DFT results

Calculations on TaTiWMo in No. 216 with PET-OMAD-S (machine-learned potential) yield a lowest Γ-point phonon frequency excluding acoustic modes (imaginary reported as negative) of 129.8 cm^-1, an average linear CTE at 300 K of 7.133 ×10⁻⁶ K⁻¹, a Grüneisen parameter at 300 K of 1.702, a heat capacity Cp at 300 K of 95.56 J/(mol K) and a 298.15 K entropy of 136.96 J/(mol K).

Calculations on Ba2CaTe3 in P-3m1 with r2SCAN meta-GGA yield a lowest Γ-point phonon frequency excluding acoustic modes (imaginary reported as negative) of 56.02 cm^-1, an average linear CTE at 300 K of 14.98 ×10⁻⁶ K⁻¹, a CTE perpendicular to c at 300 K of 15.20 ×10⁻⁶ K⁻¹, a linear thermal expansion coefficient parallel to the c axis at 300 K of 14.54 ×10⁻⁶ K⁻¹, a Grüneisen parameter at 300 K of 1.460 and a heat capacity Cp at 300 K of 149.82 J/(mol K).

Calculations on In3Al2P5 in No. 119 with r2SCAN meta-GGA yield a lowest Γ-point phonon frequency excluding acoustic modes (imaginary reported as negative) of 59.48 cm^-1, an average linear CTE at 300 K of 3.551 ×10⁻⁶ K⁻¹, a Grüneisen parameter at 300 K of 0.529, a heat capacity Cp at 300 K of 218.2 J/(mol K) and a 298.15 K entropy of 277.8 J/(mol K).

Calculations on Ta2NbRu in Fm-3m with r2SCAN meta-GGA yield a lowest Γ-point phonon frequency excluding acoustic modes (imaginary reported as negative) of 156.9 cm^-1, an average linear CTE at 300 K of 6.015 ×10⁻⁶ K⁻¹, a Grüneisen parameter at 300 K of 1.756, a heat capacity Cp at 300 K of 96.92 J/(mol K) and a 298.15 K entropy of 131.88 J/(mol K).

With GGA-PBEsol, we obtain for Cd2MgS2Te in No. 156 a lowest Γ-point phonon frequency excluding acoustic modes (imaginary reported as negative) of 32.10 cm^-1, an average linear CTE at 300 K of 4.010 ×10⁻⁶ K⁻¹, a Grüneisen parameter at 300 K of 0.423, a heat capacity Cp at 300 K of 140.34 J/(mol K) and a 298.15 K entropy of 223.68 J/(mol K).

With PET-OMAD-S (machine-learned potential), we obtain for MgLu3O in Pm-3m a lowest Γ-point phonon frequency excluding acoustic modes (imaginary reported as negative) of 92.85 cm^-1, an average linear CTE at 300 K of 13.54 ×10⁻⁶ K⁻¹, a Grüneisen parameter at 300 K of 1.599, a heat capacity Cp at 300 K of 119.05 J/(mol K) and a 298.15 K entropy of 185.85 J/(mol K).

Calculations on BaCaS2 in No. 166 with PET-OMAD-S (machine-learned potential) yield a lowest Γ-point phonon frequency excluding acoustic modes (imaginary reported as negative) of 106.0 cm^-1, an average linear CTE at 300 K of 11.06 ×10⁻⁶ K⁻¹, a CTE perpendicular to c at 300 K of 11.43 ×10⁻⁶ K⁻¹, a linear thermal expansion coefficient parallel to the c axis at 300 K of 10.33 ×10⁻⁶ K⁻¹, a Grüneisen parameter at 300 K of 1.173 and a heat capacity Cp at 300 K of 95.68 J/(mol K).

Calculations on Zr4CN3 in No. 47 with GGA-PBEsol yield a lowest Γ-point phonon frequency excluding acoustic modes (imaginary reported as negative) of 147.9 cm^-1, an average linear CTE at 300 K of 5.963 ×10⁻⁶ K⁻¹, a Grüneisen parameter at 300 K of 1.730, a heat capacity Cp at 300 K of 158.00 J/(mol K) and a 298.15 K entropy of 145.12 J/(mol K).

Calculations on Y2Se2Te in Immm with GGA-PBEsol yield a lowest Γ-point phonon frequency excluding acoustic modes (imaginary reported as negative) of 35.71 cm^-1, a mean clamped-ion dielectric constant of 8.221, an average linear CTE at 300 K of 8.460 ×10⁻⁶ K⁻¹, a Grüneisen parameter at 300 K of 0.741, a heat capacity Cp at 300 K of 120.95 J/(mol K) and a 298.15 K entropy of 206.50 J/(mol K).

With r2SCAN meta-GGA, we obtain for MoSi2-type Zr2Pd a lowest Γ-point phonon frequency excluding acoustic modes (imaginary reported as negative) of 117.2 cm^-1, an average linear CTE at 300 K of 10.19 ×10⁻⁶ K⁻¹, a Grüneisen parameter at 300 K of 1.953, a heat capacity Cp at 300 K of 74.70 J/(mol K) and a 298.15 K entropy of 118.44 J/(mol K).

With PET-OMAD-S (machine-learned potential), we obtain for B3As2Sb in No. 156 a lowest Γ-point phonon frequency excluding acoustic modes (imaginary reported as negative) of 87.25 cm^-1, an average linear CTE at 300 K of 4.082 ×10⁻⁶ K⁻¹, a CTE perpendicular to c at 300 K of 3.789 ×10⁻⁶ K⁻¹, a linear thermal expansion coefficient parallel to the c axis at 300 K of 4.668 ×10⁻⁶ K⁻¹, a Grüneisen parameter at 300 K of 0.737 and a heat capacity Cp at 300 K of 108.18 J/(mol K).

Calculations on HfGeSe in No. 129 with GGA-PBEsol yield a lowest Γ-point phonon frequency excluding acoustic modes (imaginary reported as negative) of 88.76 cm^-1, an average linear CTE at 300 K of 9.432 ×10⁻⁶ K⁻¹, a CTE perpendicular to c at 300 K of 9.287 ×10⁻⁶ K⁻¹, a linear thermal expansion coefficient parallel to the c axis at 300 K of 9.722 ×10⁻⁶ K⁻¹, a Grüneisen parameter at 300 K of 1.633 and a heat capacity Cp at 300 K of 71.88 J/(mol K).

With GGA-PBEsol, we obtain for InAl2As3 in I-4m2 a lowest Γ-point phonon frequency excluding acoustic modes (imaginary reported as negative) of 60.46 cm^-1, an average linear CTE at 300 K of 4.312 ×10⁻⁶ K⁻¹, a Grüneisen parameter at 300 K of 0.559, a heat capacity Cp at 300 K of 136.50 J/(mol K) and a 298.15 K entropy of 189.00 J/(mol K).

Calculations on otavite (cadmium(II) carbonate) (CdCO3) with GGA-PBEsol yield a lowest Γ-point phonon frequency excluding acoustic modes (imaginary reported as negative) of 91.45 cm^-1, an average linear CTE at 300 K of 8.223 ×10⁻⁶ K⁻¹, a Grüneisen parameter at 300 K of 1.007, a heat capacity Cp at 300 K of 81.85 J/(mol K) and a 298.15 K entropy of 98.15 J/(mol K). As measured, it has a linear thermal expansion coefficient of -5.6 10⁻⁶/K (otavite, along a, 293 to 593 K), a heat capacity of 82 J/(mol K) (298 K) and a standard entropy of 105.4 J/(mol K) (298 K).

With r2SCAN meta-GGA, we obtain for HfRu2Si in No. 225 a lowest Γ-point phonon frequency excluding acoustic modes (imaginary reported as negative) of 197.8 cm^-1, an average linear CTE at 300 K of 6.700 ×10⁻⁶ K⁻¹, a Grüneisen parameter at 300 K of 1.916, a heat capacity Cp at 300 K of 92.52 J/(mol K) and a 298.15 K entropy of 110.36 J/(mol K).

Calculations on Sc2PSe in P4/mmm with GGA-PBEsol yield a lowest Γ-point phonon frequency excluding acoustic modes (imaginary reported as negative) of 113.2 cm^-1, an average linear CTE at 300 K of 11.21 ×10⁻⁶ K⁻¹, a CTE perpendicular to c at 300 K of 11.28 ×10⁻⁶ K⁻¹, a linear thermal expansion coefficient parallel to the c axis at 300 K of 11.09 ×10⁻⁶ K⁻¹, a Grüneisen parameter at 300 K of 1.655 and a heat capacity Cp at 300 K of 93.60 J/(mol K).

Calculations on Ti6PdSn in No. 200 with r2SCAN meta-GGA yield a lowest Γ-point phonon frequency excluding acoustic modes (imaginary reported as negative) of 122.1 cm^-1, an average linear CTE at 300 K of 9.803 ×10⁻⁶ K⁻¹, a Grüneisen parameter at 300 K of 1.646, a heat capacity Cp at 300 K of 194.72 J/(mol K) and a 298.15 K entropy of 248.80 J/(mol K).

With PET-OMAD-S (machine-learned potential), we obtain for Ba2CdWO6 in No. 87 a lowest Γ-point phonon frequency excluding acoustic modes (imaginary reported as negative) of 45.87 cm^-1, an average linear CTE at 300 K of 11.33 ×10⁻⁶ K⁻¹, a Grüneisen parameter at 300 K of 1.788, a heat capacity Cp at 300 K of 212.2 J/(mol K) and a 298.15 K entropy of 273.3 J/(mol K).

Calculations on CuGaSTe in No. 24 with r2SCAN meta-GGA yield a lowest Γ-point phonon frequency excluding acoustic modes (imaginary reported as negative) of 60.27 cm^-1, an average linear CTE at 300 K of 9.724 ×10⁻⁶ K⁻¹, a Grüneisen parameter at 300 K of 1.136, a heat capacity Cp at 300 K of 94.48 J/(mol K) and a 298.15 K entropy of 142.20 J/(mol K).

With GGA-PBEsol, we obtain for MgTaRu2 in No. 225 a lowest Γ-point phonon frequency excluding acoustic modes (imaginary reported as negative) of 151.7 cm^-1, an average linear CTE at 300 K of 7.064 ×10⁻⁶ K⁻¹, a Grüneisen parameter at 300 K of 1.763, a heat capacity Cp at 300 K of 94.52 J/(mol K) and a 298.15 K entropy of 119.28 J/(mol K).

Calculations on Hf4CN3 in Cmmm with r2SCAN meta-GGA yield a lowest Γ-point phonon frequency excluding acoustic modes (imaginary reported as negative) of 110.5 cm^-1, an average linear CTE at 300 K of 5.928 ×10⁻⁶ K⁻¹, a Grüneisen parameter at 300 K of 1.794, a heat capacity Cp at 300 K of 158.16 J/(mol K) and a 298.15 K entropy of 169.84 J/(mol K).

Calculations on AuPb in No. 11 with GGA-PBEsol yield a lowest Γ-point phonon frequency excluding acoustic modes (imaginary reported as negative) of 29.23 cm^-1, an average linear CTE at 300 K of 17.07 ×10⁻⁶ K⁻¹, a Grüneisen parameter at 300 K of 2.135, a heat capacity Cp at 300 K of 51.64 J/(mol K) and a 298.15 K entropy of 113.60 J/(mol K).

With GGA-PBEsol, we obtain for alpha-anhydrous cadmium sulfate (CdSO4) (under 8 GPa) a lowest Γ-point phonon frequency excluding acoustic modes (imaginary reported as negative) of 62.26 cm^-1, an average linear CTE at 300 K of 7.661 ×10⁻⁶ K⁻¹, a Grüneisen parameter at 300 K of 1.079, a heat capacity Cp at 300 K of 100.20 J/(mol K) and a 298.15 K entropy of 117.30 J/(mol K). Experiment gives CdSO4 (Pmn21) at ambient pressure a heat capacity of 99.6 J/(mol K) (298.15 K, calorimetry). Experiment gives CdSO4 (orthorhombic, Pmn21) at ambient pressure a standard entropy of 123 J/(mol K) (298 K).

With PET-OMAD-S (machine-learned potential), we obtain for Ir3Si in No. 140 a lowest Γ-point phonon frequency excluding acoustic modes (imaginary reported as negative) of 56.81 cm^-1, an average linear CTE at 300 K of 7.150 ×10⁻⁶ K⁻¹, a Grüneisen parameter at 300 K of 2.326, a heat capacity Cp at 300 K of 93.48 J/(mol K) and a 298.15 K entropy of 125.76 J/(mol K).